First-principles data

HfNiZn5 (P4/mmm) / r2SCAN / average volume per atom 15.3 Å³ per atom
SmSn2O3Cl (P4/nmm) / r2SCAN+rVV10 / average volume per atom 17.4 Å³ per atom
Co3NiP2 (Pmc2_1) / r2SCAN / average volume per atom 10.6 Å³ per atom
YbBi2O4I (P4/mmm) / r2SCAN / average volume per atom 18.2 Å³ per atom; vs expt.: volume = 17.92 Å³/atom (diffraction)
LaMn5P3 (Cmcm) / r2SCAN / average volume per atom 15.5 Å³ per atom
NaLiBe2Sb2 (P-3m1) / PBEsol / average volume per atom 19.4 Å³ per atom
Sn3Mg2Se2Te3 (Immm), (001) plane strained biaxially by -0.75% / r2SCAN / average volume per atom 27.8 Å³ per atom
YInCl6 (C2) / r2SCAN+rVV10 / average volume per atom 27.9 Å³ per atom
Li9NTe3 (Pm-3m) / PBEsol / average volume per atom 16.9 Å³ per atom
C7H6FNO (P2_1/c) / r2SCAN+rVV10 / average volume per atom 9.6 Å³ per atom
FeSeO (P21/c) / HSE06 / average volume per atom 12.1 Å³ per atom
Mg2Pt (I4/mcm) / TPSS / average volume per atom 19.0 Å³ per atom
In4Se3S (R3m) / LDA / average volume per atom 27.4 Å³ per atom
PdAlTe4 (C2/m) / r2SCAN+rVV10 / average volume per atom 25.8 Å³ per atom
InGaB2N4 (P1) / MACE-MPA-0 (machine-learned potential) / average volume per atom 9.3 Å³ per atom
Nb3W (Pm-3n) / r2SCAN / average volume per atom 17.8 Å³ per atom